First-principles data

Crystal & Symmetry & Case & Functional & Remark & Result & experiment \\
\hline
Rb$_2$AgCrCl$_6$ & P$\bar{3}$m1, No. 164 & - & r²SCAN+rVV10 & - & density 3.39 g/cm³; energy above competing phases 17 meV/atom; cohesive energy 3.37 eV/atom & - \\
In2PAs & P-4m2 & - & PBE & - & volume 28 Å³/atom & - \\
TiPt$_2$S$_2$Se$_4$ & - & atomically thin sheet & PBEsol & - & electron effective mass 0.72 m_e & - \\
Ti$_6$Cu$_2$Te & Fmmm, No. 69 & - & r²SCAN+rVV10 & - & magnetic moment 0.0 μB/atom & - \\
TiAu2Al & Fm-3m & on the lattice of TiCu2Al & LDA & - & density of states within about 0.2 eV of the Fermi level 0.465 states/eV per atom; mean Fermi velocity 5.497 10⁵ m/s & - \\
LiTi$_2$Sn & Fm$\bar{3}$m, No. 225 & - & a learned potential, which relaxed it where DFT didn't & - & volume, as a learned potential alone relaxes it 17.33 Å³ per atom; formation energy, as a learned potential alone relaxes it -0.158 eV per atom; energy above rivals, as a learned potential alone relaxes it 219 meV per atom & - \\
TiOBr$_2$ & Imm2, No. 44 & gap: HSE06, wavelength: 589, thickness: 500 & r²SCAN with independent particles and HSE06's gap, at 589 nm & - & refractive index at 589 nm, if that lies below the direct gap 2.30; birefringence at 589 nm, if that lies below the direct gap 0.221 & - \\
CsPbH3 & Pm-3m & - & r²SCAN+rVV10 & - & volume 19 Å³/atom & - \\
Tl$_2$FeGaSe$_4$ & Cm, No. 8 & - & r²SCAN+rVV10 & - & magnetic moment 0.0 μB/atom & - \\
PbAs$_2$O$_6$ & P$\bar{3}$1m, No. 162 & - & HSE03 & - & calculated smallest direct gap 3.732 eV & - \\
geikielite (MgTiO3) & R-3 & - & r²SCANh & - & volume 10 Å³/atom & volume = 10.25 Å³/atom (diffraction) \\
Cs$_6$La$_2$I$_7$Br$_5$ & P1, No. 1 & - & HSE06 & - & calculated least direct gap 4.51 eV & - \\
Cd$_4$Mg$_2$SeS$_5$ & P3m1, No. 156 & - & MACE-MPA-0+D3(BJ) (machine-learned potential) & - & lowest optical phonon at the zone centre (negative if imaginary) 19.04 cm⁻¹ & - \\
GaBAs$_2$ & P$\bar{4}$m2, No. 115 & under biaxial strain of -2.4% in the (001) plane & PBEsol & - & shear modulus (Hill average) 68.80 GPa; Young's modulus (Hill average) 171.0 GPa; elastic constant C11 223.6 GPa; elastic constant C12 34.83 GPa; elastic constant C13 68.00 GPa; elastic constant C33 207.6 GPa & - \\
Na$_2$CeO$_3$ & C2/m, No. 12 & - & the study of doping limits (r²SCAN, against HSE06's band edges) & - & p-type doping limit above the valence-band top 1.33 eV; n-type doping limit below the conduction-band bottom 0.14 eV & - \\
KAlMo$_2$O$_8$ & P$\bar{3}$m1, No. 164 & (10$\bar{1}$0) slab, d$_{slab}$ = 4.9 Å & HSE06@PBE & - & calculated band gap 2.0 eV & - \\
CoSc$_7$I$_{12}$ & R$\bar{3}$, No. 148 & - & r²SCAN & - & volume 34 Å³/atom & - \\
Mn$_2$Mo$_3$O$_9$F$_4$ & P1, No. 1 & - & r²SCAN+U & - & magnetic moment 0.0 μB/atom & - \\
Mg$_2$UN$_2$ & P$\bar{3}$m1, No. 164 & - & r²SCAN & - & density 7.97 g/cm³; energy above competing phases 340 meV/atom; cohesive energy 4.46 eV/atom; states at Fermi level 0.18 per eV per atom & - \\
ScRu$_2$In & Fm$\bar{3}$m, No. 225 & - & PBEsol with the coupling to phonons & - & Sommerfeld coefficient γ 24.02 mJ/(mol K²) & - \\
CsHgBr & P6$_3$/mmc, No. 194 & - & r²SCAN & - & magnetic moment 0.0 μB/atom & - \\
rock-salt SrS & Fm$\bar{3}$m, No. 225 & under biaxial strain of +1.5% in the (001) plane & HSE06@PBE & - & calculated smallest direct gap 4.021 eV & unstrained SrS (NaCl structure, Fm-3m): smallest direct gap = 4.83 eV (2 K, at X) \\
TlPdSb$_2$O$_8$ & P$\bar{1}$, No. 2 & - & a learned potential, on a structure that the potential relaxed and DFT didn't & - & volume by a learned potential, on a structure that it relaxed and DFT didn't 11.89 Å³ per atom; formation energy by a learned potential, on a structure that it relaxed and DFT didn't -1.195 eV per atom; energy above rivals by a learned potential, on a structure that it relaxed and DFT didn't 9 meV per atom & - \\
MnReCl$_6$ & R3, No. 146 & transition: Curie & r²SCAN+U fit to orders, Monte Carlo & - & Curie temperature by the fit to orders 130 K & - \\
Pb$_2$OF$_2$ & Pnma, No. 62 & gap: HSE06, wavelength: 589, thickness: 500 & an independent-particle absorption spectrum with spin-orbit coupling (PBE, with HSE06's shift) & - & Abbe number with spin-orbit coupling 19.1 & - \\
Cs$_2$Br$_5$Cl & P2$_1$/m, No. 11 & - & r²SCAN+rVV10 & - & volume 37 Å³/atom & - \\
Rb$_2$SiO$_3$ & Cmcm, No. 63 & - & r²SCAN & - & static dielectric constant 6 & - \\
RbCu2I3 & Pnma & - & r²SCAN+rVV10 & - & density 4.99 g/cm³; energy above competing phases 5 meV/atom; cohesive energy 2.94 eV/atom & - \\
Pd & Fm-3m & +2.25% biaxial strain in the (001) plane, other dimensions held & WC & - & resistivity times mean free path, ρλ (in the basal plane) 4.216 10⁻¹⁶ Ω m²; resistivity times mean free path, ρλ (along c) 4.293 10⁻¹⁶ Ω m²; energy relative to the unstrained cell 19.17 meV/atom; mean in-plane stress, positive in tension 8.349 GPa & - \\
GaAl$_2$P$_3$ & P3m1, No. 156 & - & PBEsol+D3(BJ) & - & volume 20 Å³/atom & - \\
Ga$_2$AlP$_3$ & P3m1, No. 156 & - & PET-OMAD-S (machine-learned potential) & without LO-TO splitting & highest zone-center phonon 432 cm-1 & - \\
CaReO$_3$ & R$\bar{3}$c, No. 167 & - & BEEF-vdW & - & density 7.49 g/cm³ & - \\